Computed values

[DFT-r2SCAN] TbMn6Sn6 in P6/mmm: volume = 19.7 Å³ per atom [experimental value: volume 18.38 Å³/atom (diffraction)]
[DD-r2SCANH] HP3-silicon disulfide: calculated energy band gap = 4.73 eV
[r2SCAN+rVV10] AgCoO2(0001) [P63/mmc] on FeP2(001) [Pnnm]: work of interfacial separation = 2.27 J/m2, shortest interatomic distance across the interface = 2.42 Å, interface dipole potential = -0.916 eV
[DFT-r2SCAN] monoclinic IGZO in P2/m, Ga monovacancy adjacent to Sn on the In site, alloy in an ordered configuration (remark: the host may rearrange around Sn_In–v_Ga(+1)): metastable transition level ε(1+/0) measured from the VBM = 0.03 eV
[DFT-r2SCAN] amorphous AlN, Na interstitial, average over sites, Fermi level at the valence band maximum, chemical potential of Na set to bcc metal (remark: the same calculation in HSE06 failed its lab check in oxides; a learned potential made the glass): formation energy in charge state +1 = -0.31 eV, formation energy in charge state 0 = 2.10 eV
[DFT-r2SCAN] cubic GePtS in P213: ΔE_hull = 18 meV/atom, atomisation energy per atom = 4.83 eV per atom, calculated density = 9.69 g/cm³, E_form (SOC) = -0.648 eV per atom
[DFT-HSE06] tetragonal CrNW in P4/nmm: volume = 10.4 Å³ per atom
[DFT-r2SCAN] orthorhombic CoHfLa2 in Pnma: unscreened plasma frequency = 1.95 eV, square root of the mean-square Fermi velocity = 1.88 ×10⁵ m/s, ρ0λ product = 26.4 ×10⁻¹⁶ Ω m², ωp,min = 1.80 eV, ωp,max = 2.17 eV, ρ × λ (best axis) = 22.5 ×10⁻¹⁶ Ω m²
[r2SCAN with HSE06 band edges] tetragonal CdHg2S4Zn in I-42m, Cd monovacancy, Δμ at the growth limit of lowest defect ΔHf: formation energy at the VBM for charge state +4 = -0.04 eV, formation energy at the VBM for charge state +3 = 0.42 eV, formation energy at the VBM for charge state +2 = 0.56 eV, formation energy at the VBM for charge state 0 = 1.83 eV, formation energy at the VBM for charge state -2 = 3.21 eV
[r2SCAN+rVV10] AlInN2(100) [Pmc21] [wurtzite (11-20)] on AlAs(110) [F-43m]: work of interfacial separation = 1.57 J/m2, shortest interatomic distance across the interface = 1.86 Å, interface dipole potential = -0.722 eV
[r2SCAN+rVV10] MgAg(100) [Pm-3m] on CaS(100) [Fm-3m]: shortest interatomic distance across the interface = 2.64 Å, interface dipole potential = 1.24 eV
[DFT-PBEsol] Zr2NbAuN in P4/mmm: K0 = 190 GPa
[DFT-r2SCAN] monoclinic AuP2 in C2/c: formation energy = -0.08 eV per atom
[DFT-r2SCAN] orthorhombic Cs2Li14O14Pb3 in Immm: Fröhlich polaron constant α of conduction electrons = 2.22, electron-polaron binding energy Eb = 136 meV, effective mass of the electron polaron = 0.92 m_0, mean longitudinal optical phonon energy = 59 meV
[r2SCAN+U] tetragonal CoCuF6Li in P42nm: principal component of the electric field gradient at the lithium site = -0.12 ×10²¹ V/m², ηQ(Li) = 0.14, magnitude of e²qQ/h at the Li site = 0.116 MHz, highest-frequency Li NQR line = 0.058 MHz, principal component of the electric field gradient at the copper site = 29.1 ×10²¹ V/m², ηQ(Cu) = 0.19
[DFT-r2SCAN] K3TmOs2O9 in P-3m1: shortest Os–O bond length = 1.87 Å, shortest Tm–O bond length = 2.18 Å, shortest K–O bond length = 2.78 Å
[r2SCAN+rVV10] Ni(001) deposited on PbWO4(001) (remark: this method failed a lab check: a work of adhesion's change between two substrates): work of separation (WoS) = 1.36 J/m2, W_adh (upper limit 2 × metal surface energy) = 1.36 J/m2, Young's contact angle = 122 degrees
[DFT-r2SCAN] orthorhombic C5MnN2Si6 in Pnnm: volume = 10.4 Å³ per atom
[DFT-r2SCAN] rhombohedral Al4Co2Mn in R-3m: L* = 74, a* (CIELAB colour) = 3, colour coordinate b* = 9, CIE 1976 a,b chroma = 10
[DFT-r2SCAN] monoclinic barium bismuthate in C2/m: wavelength of the reflectance dip = 440 nm, reflectivity at the dip wavelength = 11 %
[DFT-r2SCAN] orthorhombic AuS3SrY in Cmcm: volume = 22.9 Å³ per atom
[DFT-HSE06] C7NClF4 in Pca21: calculated smallest direct gap = 4.47 eV, calculated band gap with SOC = 4.47 eV
[r2SCAN+rVV10 shifted to the HSE06 gap] Cs3ZnCl5 in I4/mcm: no(589 nm) = 1.68, refractive index along the c axis at 589 nm = 1.67
[DFT-HSE06] trigonal Al3Ru6TaTi2 in P-3m1: density of states N(E) averaged over approximately EF ± 0.4 eV = 0.552 states/eV per atom
[BLYP] AuAg in P21/m (remark: doubtful: it includes the strain energy of another functional's geometry): formation energy = 0.06 eV per atom [experimental value: Ag0.5Au0.5 (alloy, Fm-3m): formation enthalpy -0.95 kcal/mol (solid solution)]
[DFT-r2SCAN] LaNi2In in Pmma: optical absorption per unit volume of a small spherical particle in water between 400 and 700 nm = 18 μm²/μm³, optical absorption per unit volume of a small spherical particle in water between 700 and 1350 nm = 5.5 μm²/μm³
[r2SCAN+U] monoclinic Na2Cu(SO4)2·6H2O in P21/c: volume = 9.6 Å³ per atom [experimental value: volume 10.97 Å³/atom (291 K, diffraction)]
[r2SCAN+rVV10] Fm-3m LiBr(100) on Pnma Sb2S3(100): work of interfacial separation = 0.247 J/m2, shortest interatomic distance across the interface = 2.66 Å, interface dipole potential = 0.222 eV
[DFT-r2SCAN] orthorhombic NiTaZn in Pmma: shortest Ni–Zn bond length = 2.41 Å, first-neighbor distance r(Zn–Zn) = 2.41 Å, shortest Ta–Ni bond length = 2.62 Å
[r2SCAN with HSE06 band edges] tetragonal Ba2HfO4 in I4/mmm, N on the O site, Wyck. 4c, x/a = 0, y/b = 0.5, z/c = 0: FWHM at 300 K of the luminescence from electron capture by a centre of charge 0 = 0.64 eV
[r2SCAN+rVV10] amorphous La–Ti–Zr–O (13.5 at.% La, 11.7 at.% Ti, 10.3 at.% Zr and 64.4 at.% O) (remark: a learned potential made the glass; this method failed its lab check; its conductivities tend to be low): Allen–Feldman thermal conductivity κAF at 300 K = 0.841 W m⁻¹ K⁻¹, thermal diffusivity κ/(ρc) at 300 K = 0.360 mm²/s
[r2SCAN+rVV10] Fm-3m MgO(100) on F-43m HfPdSn(100): work of interfacial separation = 0.658 J/m2, shortest interatomic distance across the interface = 2.28 Å, interface dipole potential = -1.04 eV